Within DFT (r2SCAN), ThSc$_3$Ru$_4$ (space group R$\bar{3}$m) is found to have an atomic volume of 17.6 A^3/atom.

Within r2SCAN + spin-orbit coupling, NaGaTe2 (space group I4/mcm) is found to have a valence-band spin-splitting energy of 0.00 meV, a spin-splitting parameter α of the valence band of 0.00 eV Å, a magnitude of the conduction-band spin splitting of 0.00 meV and a coefficient α of the linear-in-k spin splitting in the conduction band of 0.00 eV Å.

Within DFT (r2SCAN), La$_6$RhAl$_2$ (space group P$\bar{6}$2m) is found to have a principal component of the electric field gradient at the rhodium site of 10.8 ×10²¹ V/m² and a quadrupole asymmetry parameter for rhodium of 0.01.

TbAl2Ge2 (space group P-3m1) was studied in DFT (r2SCAN), where its product of resistivity and electron mean free path along the least favourable axis equals 90.3 ×10⁻¹⁶ Ω m².

Within r2SCAN+D3(BJ), TaPtS$_4$ (space group P2/m) (at 1 GPa) is found to have an electronic density of states near the Fermi level (within about 0.2 eV) of 0.532 states/eV per atom.

Ag$_8$Pd (space group P$\bar{3}$m1) was studied in SG4, where its atomic volume equals 16.4 A^3/atom.

Within DFT (r2SCAN), Pb4La3BiO14 (space group C2) is found to have a La 4f electron count per atom (filled states) of 0.2, an occupied La 4f band center relative to the valence band maximum of -1.33 eV, a Bi 6s electron count per atom (filled states) of 1.8, an occupied Bi 6s band center relative to the valence band maximum of -7.98 eV, a Bi 6p electron count per atom (filled states) of 1.3 and an occupied Bi 6p band center relative to the valence band maximum of -3.17 eV.

Within DFT (r2SCAN), Heusler YAu$_2$In (space group Fm$\bar{3}$m) is found to have a modulus of elasticity in shear of 22.5 GPa, a Young's modulus of 62.9 GPa, a transverse contraction ratio of 0.40, a volumetric mass density of 11.8 g cm⁻³, a bulk modulus B of 101 GPa and an A^U of 1.1.

F at the Te position in AgCd$_2$AlTe$_4$ (space group I$\bar{4}$2m) (in the growth that favours it most) was studied in r2SCAN+rVV10 with HSE06 band edges, where its defect formation enthalpy with the Fermi energy at midgap equals 2.28 eV.

ScPd$_5$Al$_4$ (space group P4/mmm) was studied in DFT (r2SCAN), where its modulus of elasticity in shear equals 45.9 GPa, its Young's modulus equals 125 GPa, its transverse contraction ratio equals 0.37, its volumetric mass density equals 7.64 g cm⁻³, its bulk modulus B equals 157 GPa and its A^U equals 2.7.

Tb at the K position in CsKZrS$_3$ (space group C2/c) was studied in r2SCAN+rVV10 with HSE06 band edges (remark: further charges may be stable), where its zero-phonon energy for hole capture at a centre of charge +1 equals 1.96 eV, its E$_{rel}$ (h⁺ capture at q = +1) equals 0.54 eV, its ⟨ħω⟩ (h⁺ capture, initial q = +1) equals 30 meV, its lower bound on the Huang–Rhys factor S for hole capture in charge state +1 equals 17.8, its classical barrier ΔE$_b$ for non-radiative hole capture in the +1 charge state equals 0.94 eV and its emission peak energy for radiative hole capture in charge state +1 equals 1.42 eV.

An Al-on-P antisite defect in Sr$_3$Al$_2$P$_4$ (space group C2/c) (site 8f at 0.12 0.32 0.02, in the growth that favours it most) was studied in r2SCAN with HSE06 band edges, where its defect formation enthalpy with the Fermi energy at midgap equals 2.22 eV.

ordered Ag$_3$Ta$_{0.5}$Nb$_{0.5}$S$_4$ (space group P$\bar{4}$m2) was studied in r2SCAN+rVV10 and r2SCAN (remark: signs depend on the cell's orientation), where its piezoelectric stress coefficient e$_{15}$ equals -0.03 C/m² and its piezoelectric stress coefficient e$_{31}$ equals -0.03 C/m².

KCaLaH6 (space group P-6) was studied in r2SCAN shifted to the HSE06 gap, where its zero-frequency electronic refractive index equals 1.96, its electronic dielectric constant equals 3.85, its real part of the complex refractive index at 589 nm equals 2.04, its long-wavelength refractive-index anisotropy equals 0.026, its optical birefringence at 589 nm equals 0.019 and its Abbe coefficient equals 18.

Within DFT (r2SCAN), Y$_3$CrPt$_{12}$ (space group P4/mmm) is found to have an Y 4d projected DOS at the Fermi level (states/eV per Y atom) of 0.23, a Cr 3d projected DOS at the Fermi level (states/eV per Cr atom) of 1.55 and a Pt 5d projected DOS at the Fermi level (states/eV per Pt atom) of 0.83.

Within DFT (r2SCAN), the 193Ir Mössbauer spectrum of La4IrSn (space group C2/c) is found to have an Ir Mössbauer isomer shift with respect to iridium metal of 3.09 mm/s.

Within DFT (r2SCAN), V$_{12}$Zn$_3$Ga (space group Pmmm) is found to have a shortest V–V distance of 2.37 Å, a distance between the nearest vanadium and zinc atoms of 2.65 Å and a distance between the nearest vanadium and gallium atoms of 2.67 Å.

Within r2SCAN + spin-orbit coupling, positive charge carriers (holes) in Sr$_2$CaAsN (space group Imma) (remark: The undoped crystal's own electrons and holes change the coefficient by 10 μV/K or more up to 10¹⁸ per cm³ at 900 K, and the second set's often at heavier doping and lower temperature too. Those values hang on the gap, and on giving electrons and holes the same relaxation time. r2SCAN usually makes a gap too narrow. HSE06 gives these bands a gap of 1.09 eV) is found to have a thermoelectric power (TEP) at 600 K with doping of 1e+18 per cubic centimetre of 530 μV/K, a thermoelectric power (TEP) at 600 K with doping of 1e+19 per cubic centimetre of 339 μV/K, a thermoelectric power (TEP) at 600 K with doping of 1e+20 per cubic centimetre of 184 μV/K and a thermoelectric power (TEP) at 600 K with doping of 1e+21 per cubic centimetre of 102 μV/K.

Within MACE-MPA-0 (machine-learned potential), Cs$_2$NbOF$_5$ (space group I4mm) is found to have a Voigt–Reuss–Hill shear modulus of 3.17 GPa, a Hill-averaged Young's modulus of 8.73 GPa, a C11 of 14.33 GPa, a C12 of 10.29 GPa, a C13 of 9.78 GPa and a C33 of 19.04 GPa.

Within vdW-DF3-opt2, MoSi2-type Ti$_2$Pd (space group I4/mmm) (-1.5% biaxial strain in the (110) plane) is found to have an atomic volume of 15.5 A^3/atom. Measurements on unstrained Ti2Pd (I4/mmm) find a volume of 16.00 Å³/atom (diffraction).

Within r2SCAN+U, K$_2$NpMoO$_6$ (space group I4/mmm) is found to have a magnetic moment of 0.00 μ_B/atom.

Within r2SCAN+rVV10, Mo$_2$N(001) (I4$_1$/amd) grown on TaC(100) (Fm$\bar{3}$m) is found to have a separation work of 4.54 J/m², a minimum interfacial distance of 2.12 Å and a contact potential of -0.0754 eV.

Y2GeRuO8 (space group C2) was studied in DFT (r2SCAN), where its principal component of the electric field gradient at the germanium site equals -5.78 ×10²¹ V/m², its quadrupole asymmetry parameter for germanium equals 0.00, its magnitude of e²qQ/h at the Ge site equals 27.4 MHz, its highest Ge NQR frequency equals 4.57 MHz, its principal component of the electric field gradient at the ruthenium site equals 13.5 ×10²¹ V/m² and its quadrupole asymmetry parameter for ruthenium equals 0.16.

Ta$_2$Cr$_4$C$_3$As$_3$ (space group C2/c) was studied in DFT (r2SCAN), where its product of resistivity and electron mean free path along the least favourable axis equals 44.9 ×10⁻¹⁶ Ω m².